{"compound": "Ir2 Ti1 V1", "space_group": "Amm2, No. 38", "method": "r2SCAN meta-GGA", "volume [Å³/atom]": 14.3}
{"compound": "Cd3 O5 Si1", "space_group": "P4/nmm, No. 129", "system": "oxygen self-interstitial", "method": "r2SCAN with HSE06 band edges", "zero phonon line (electron capture at charge +1) [eV]": 1.32, "relaxation energy (electron capture at charge +1) [eV]": 1.25, "mean phonon energy (electron capture at charge +1) [meV]": 94, "lower bound on the Huang Rhys factor (electron capture at charge +1)": 13.3, "classical barrier to nonradiative capture (electron capture at charge +1) [eV]": 0.00}
{"compound": "LaYS2", "space_group": "P4/mmm", "method": "r2SCAN+rVV10", "volume [Å³/atom]": 23.2}
{"compound": "C1 N1 Ti4 Zn2", "space_group": "P-3m1, No. 164", "method": "r2SCAN meta-GGA", "field gradient Vzz (N) [×10²¹ V/m²]": -0.18, "field gradient's asymmetry (N)": 0.00, "quadrupole coupling size (N) [MHz]": 0.087, "highest NQR line (N) [MHz]": 0.065}
{"compound": "As1 Nb1 Si1", "space_group": "P4/nmm, No. 129", "method": "r2SCAN meta-GGA", "plasma energy [eV]": 2.1, "root mean square Fermi speed [×10⁶ m/s]": 0.44, "states of both spins at Fermi level [per eV per atom]": 0.15, "electron phonon coupling lambda": 0.16, "transport electron phonon coupling": 0.18, "phonon energy below which half of the transport coupling lies [meV]": 20}
{"compound": "BaCa2SbAs", "space_group": "P4mm", "method": "r2SCAN+rVV10", "distance to the next valence band [eV]": 0.29}
{"compound": "Ba1 Ga2 Se4", "space_group": "Cccm, No. 66", "system": "temp. 300 K", "method": "r2SCAN+rVV10", "median free path (heat carriers) [nm]": 27, "median speed (heat carriers) [km/s]": 1.7, "median lifetime (heat carriers) [ps]": 15}
{"compound": "Al2 Co3 In1", "space_group": "P4/mmm, No. 123", "method": "MACE-MPA-0 (machine-learned potential)", "lowest optical phonon at the zone centre (negative if imaginary) [cm⁻¹]": 113.9}
{"compound": "Cs3TlBi2", "space_group": "Ibam", "method": "r2SCAN+rVV10", "bulk modulus [GPa]": 11}
{"compound": "C1 Hf1 N2 Ti3", "space_group": "P1, No. 1", "system": "-0.8% [100] uniaxial strain", "method": "DFT (PBEsol)", "volume [Å³/atom]": 11.4}
{"compound": "Hf7TiO16", "space_group": "P1", "system": "Al on Ti's site", "method": "r2SCAN with HSE06 band edges", "transition level above valence band (0/-1) [eV]": 1.03, "transition level below conduction band (0/-1) [eV]": 3.72}
{"compound": "Ga4 Sc1 V2", "space_group": "I4/mmm, No. 139", "method": "r2SCAN meta-GGA", "field gradient Vzz (Sc) [×10²¹ V/m²]": 3.08, "field gradient's asymmetry (Sc)": 0.00, "quadrupole coupling size (Sc) [MHz]": 16.4, "highest NQR line (Sc) [MHz]": 3.51, "field gradient Vzz (V) [×10²¹ V/m²]": -4.82, "field gradient's asymmetry (V)": 0.00}
{"compound": "Cs1 La1 S2", "space_group": "R-3m, No. 166", "method": "r2SCAN+rVV10", "mean on site force constant (Cs) [N/m]": 32, "mean on site force constant (La) [N/m]": 123, "mean on site force constant (S) [N/m]": 74}
{"compound": "As1 Be1 Ge1 P1", "space_group": "I2_12_12_1, No. 24", "method": "HSE06 with spin–orbit coupling", "undoped Seebeck coefficient (a, 900 K) [μV/K]": -11, "undoped Seebeck coefficient (b, 600 K) [μV/K]": 50, "undoped Seebeck coefficient (b, 900 K) [μV/K]": 47, "undoped Seebeck coefficient (c, 600 K) [μV/K]": 288, "undoped Seebeck coefficient (c, 900 K) [μV/K]": 209}
{"compound": "L10 FePt", "space_group": "P4/mmm, No. 123", "method": "MS2", "spin moment of Fe [μB]": 3.09, "spin moment of Pt [μB]": 0.00, "measured": "ordered moment = 2.8 μB (for Fe, by neutron diffraction, on a bulk sample)"}
{"compound": "Al9 Ca1 Ir2", "space_group": "I4_1/amd, No. 141", "method": "r2SCAN meta-GGA", "energy of formation [eV/atom]": -0.56}
{"compound": "Ba3 Cu2 F2 O4", "space_group": "I4/mmm, No. 139", "method": "r2SCAN+U", "quadrupole coupling size (O) [MHz]": 7.60, "highest NQR line (O) [MHz]": 2.19, "field gradient Vzz (F) [×10²¹ V/m²]": -0.37, "field gradient's asymmetry (F)": 0.00}
{"compound": "Co1 Si2", "space_group": "I4/mcm, No. 140", "method": "DFT (PBEsol)", "energy of formation [eV/atom]": -0.48, "measured": "Co1 Si2 (Fm-3m): formation enthalpy = -24.6 kcal/mol (298 K)"}
{"compound": "Cd2 N27 Sc25", "space_group": "Immm, No. 71", "system": "close dopant pair", "method": "r2SCAN meta-GGA", "density of states within about 0.4 eV of the Fermi level [states/eV per atom]": 0.207, "interaction energy of the pair (negative for attraction) [eV]": 0.066}
{"compound": "Al1 Au2 Ga1 Se4", "space_group": "I-42m, No. 121", "method": "PBEsol+D3(BJ)", "lowest optical phonon at the zone centre (negative if imaginary) [cm⁻¹]": -36.48}
{"compound": "B3 Ba3 Cl1 O9 Pb2", "space_group": "C222_1, No. 20", "method": "r2SCAN meta-GGA", "highest polar longitudinal frequency [cm-1]": 1314}
{"compound": "Au2 In3 Ti3", "space_group": "P-62m, No. 189", "method": "r2SCAN meta-GGA", "energy of formation [eV/atom]": -0.35}
{"compound": "NaAcOCl2", "space_group": "P4/nmm", "method": "r2SCAN meta-GGA", "mean electron mass [m_e]": 0.72}
{"compound": "BaMg2FeH8", "space_group": "P-3m1", "system": "electrons", "method": "HSE06 with spin–orbit coupling", "highest power factor over relaxation time (300 K) [×10¹⁰ W/(m K² s)]": 12, "highest power factor over relaxation time (600 K) [×10¹⁰ W/(m K² s)]": 33, "highest power factor over relaxation time (900 K) [×10¹⁰ W/(m K² s)]": 56}
{"compound": "TiO2(110) (P4_2/mnm) on a hexagonal TlInS2(0001) substrate", "method": "r2SCAN+rVV10", "work of separation [J/m²]": 0.29, "shortest distance across [Å]": 2.93, "interface dipole [eV]": 0.98}
{"compound": "rock salt BaSe", "system": "temp. 600 K", "method": "r2SCAN+rVV10", "frequency below which heat is carried (50%) [cm-1]": 59, "frequency below which heat is carried (90%) [cm-1]": 95}
{"compound": "Am1 K2 O12 Te3", "space_group": "R-3m, No. 166", "method": "r2SCAN meta-GGA", "distance to the next valence band of its spin [eV]": 0.00}
{"compound": "Ag1 Al1 Se2", "space_group": "R-3m, No. 166", "method": "DFT (PBEsol)", "remark": "doubtful: the gap is so narrow that the bands may be crossed or inverted", "theoretical smallest direct gap [eV]": 0.496, "measured": "Ag1 Al1 Se2 (I-42d): band gap = 2.55 eV"}
{"compound": "Al16 In15 Sb31 Se1 Tc1", "space_group": "Cm, No. 8", "method": "r2SCAN+rVV10", "net moment [μB/atom]": 0.00}
{"compound": "Sc4In3N7", "space_group": "Imm2", "system": "Pb substituting for In (site 3 of 3), 1 in 6", "method": "r2SCAN meta-GGA", "substitution energy [eV]": 2.70}
{"compound": "CaIn2S4", "space_group": "Cccm", "system": "electrons", "method": "HSE06 with spin–orbit coupling", "highest power factor over relaxation time (300 K) [×10¹⁰ W/(m K² s)]": 13, "highest power factor over relaxation time (600 K) [×10¹⁰ W/(m K² s)]": 29, "highest power factor over relaxation time (900 K) [×10¹⁰ W/(m K² s)]": 41}
{"compound": "Hf1 O4 Sn1", "space_group": "Cmmm, No. 65", "system": "missing tin atom, under the most favorable growth conditions for the defect", "method": "r2SCAN with HSE06 band edges", "formation energy with Fermi level at valence band top (charge -3) [eV]": 12.69, "formation energy with Fermi level at valence band top (charge -4) [eV]": 14.54}